{"compound": "RbZnBe3F9", "space_group": "P-6c2", "method": "HSE06 hybrid DFT", "calculated lowest direct bandgap [eV]": 8.82, "calculated energy gap including spin-orbit interaction [eV]": 8.81}
{"compound": "La2PdCu", "space_group": "P21/m", "method": "r2SCAN meta-GGA", "modulus of elasticity in shear [GPa]": 10.7, "modulus of elasticity [GPa]": 30.2, "Poisson's ratio (μ)": 0.41, "density ρ [g/cm³]": 7.29, "B [GPa]": 57.4, "universal anisotropy index (5G_V/GR + KV/KR − 6)": 0.78}
{"compound": "V6MoRh", "space_group": "Cmmm", "method": "r2SCAN meta-GGA", "interband contribution to ε2 at 3 eV": 26, "interband contribution to ε2 at 5 eV": 11}
{"compound": "I-42d ZnGeP2(100) on F-43m ZnS(100), fit 2", "method": "r2SCAN+rVV10", "remark": "not checked against measurements", "hole barrier from ZnGeP2 into ZnS [eV]": 0.62, "electron barrier from ZnS into ZnGeP2 [eV]": -0.68}
{"compound": "InVTe2O8", "space_group": "P21/c", "method": "r2SCAN+rVV10", "valence-band density-of-states effective mass [m₀]": 7.2, "effective valence band density of states (300 K) [cm⁻³]": 4.9e+20, "energy separation between the two highest valence bands [eV]": 0.00}
{"compound": "NaAg4F5", "space_group": "I4/m", "method": "r2SCAN meta-GGA", "calculated band gap [eV]": 0.69}
{"compound": "YRhSb", "space_group": "Pnma", "method": "r2SCAN meta-GGA", "(ρλ)_max (worst transport axis) [×10⁻¹⁶ Ω m²]": 32.0}
{"compound": "MgY2SiO6", "space_group": "R-3", "method": "DFT-LDA", "heat of formation [eV/atom]": -3.56}
{"compound": "BiGa2OF7", "space_group": "Imm2", "method": "r2SCAN meta-GGA", "modulus of elasticity in shear [GPa]": 18, "modulus of elasticity [GPa]": 50}
{"compound": "Cd7ZnTe8", "space_group": "F-43m", "system": "Zn vacancy hopping, ion charge: 2, path: the easiest", "method": "HSE06 on a learned potential's paths", "migration barrier via the ion's own sites only [eV]": 2.03}
{"compound": "CrPt6Sb", "space_group": "P4/mmm", "method": "TM", "electronic density of states near the Fermi level (within about 0.4 eV) [states/eV per atom]": 0.890, "degree of spin polarisation around EF [%]": 44.87, "maximum atom-resolved spin moment [Bohr magnetons]": 3.007}
{"compound": "Cc Ga2Se3(010) on P31c Si3N4(10-10)", "method": "r2SCAN+rVV10 with HSE06 band edges", "hole barrier from Ga2Se3 into Si3N4 [eV]": 1.85, "electron barrier from Si3N4 into Ga2Se3 [eV]": -2.23}
{"compound": "TeO2", "space_group": "Fdd2", "system": "+3% (001) biaxial strain", "method": "r2SCAN meta-GGA", "volume [Å³ per atom]": 16.5, "experimental value": "unstrained TeO2 (P41212): volume 14.66 Å³/atom (diffraction)"}
{"compound": "AgPdTi2F11", "space_group": "C2/m", "method": "r2SCAN shifted to the HSE06 gap", "refractive index at 3° from [001] at a wavelength of 589 nm": 1.68, "index of refraction along b at a wavelength of 589 nm": 1.78, "589 nm index of refraction with vibration direction approximately normal to (100)": 1.85}
{"compound": "Sr2PtZn2", "space_group": "C2/m", "method": "r2SCAN meta-GGA", "volume-specific absorption cross-section σ_abs/V of a small sphere in H₂O (400–700 nm) [μm²/μm³]": 31, "volume-specific absorption cross-section σ_abs/V of a small sphere in H₂O (700–1350 nm) [μm²/μm³]": 7.4}
{"compound": "orthorhombic Y2TiO5", "system": "Nb atom occupying a Ti lattice site", "method": "r2SCAN with HSE06 band edges", "zero-phonon line (ZPL) for hole capture at q = 0 [eV]": 4.17, "dFC (hole capture, initial charge state 0) [eV]": 0.86, "average phonon energy for hole capture in charge state 0 [meV]": 79, "lower bound to the Huang-Rhys S factor for hole capture at a centre in charge state 0": 10.8, "PL peak position for radiative hole capture by the 0 charge state [eV]": 3.32}
{"compound": "Nd2Rh3Ge5", "space_group": "Ibam", "method": "r2SCAN meta-GGA", "remark": "4f levels left out", "calculated band gap [eV]": 0.00}
{"compound": "Ti3NbV2(PO4)6", "space_group": "R3", "method": "r2SCAN+U", "B0 [GPa]": 135}
{"compound": "HfRhAl", "space_group": "Pnma", "method": "r2SCAN meta-GGA", "(ρλ)_max (worst transport axis) [×10⁻¹⁶ Ω m²]": 25.9}
{"compound": "Ba4BiAsBr2", "space_group": "P2/m", "method": "r2SCAN+rVV10", "energy above hull (E_hull) [meV atom⁻¹]": 38, "cohesive energy per atom [eV/atom]": 3.97, "density ρ [g/cm³]": 5.11, "SOC-corrected formation energy [eV/atom]": -1.780}
{"compound": "La4PdAg", "space_group": "P4/mcc", "method": "r2SCAN meta-GGA", "11 component of the elastic stiffness tensor in Voigt notation [GPa]": 65.2, "12 component of the elastic stiffness tensor in Voigt notation [GPa]": 45.8, "13 component of the elastic stiffness tensor in Voigt notation [GPa]": 30.8, "33 component of the elastic stiffness tensor in Voigt notation [GPa]": 51.6, "44 component of the elastic stiffness tensor in Voigt notation [GPa]": 9.0, "66 component of the elastic stiffness tensor in Voigt notation [GPa]": 13.9}
{"compound": "In3Te", "space_group": "R-3m", "system": "(11-20) face, film thickness 8.2 Å", "method": "DFT-LDA", "electronic density of states near the Fermi level (within about 0.2 eV) [states/eV per atom]": 0.428}
{"compound": "C18H14N8", "space_group": "P-1", "method": "r2SCAN+rVV10", "heat of formation [eV/atom]": 0.11}
{"compound": "P4/nmm PrOI(001) on I-42d CuInSe2(101)", "method": "r2SCAN+rVV10", "work of interfacial separation [J/m^2]": 0.161, "minimum distance across the interface d_min [Å]": 3.62, "interface dipole [eV]": -0.0992}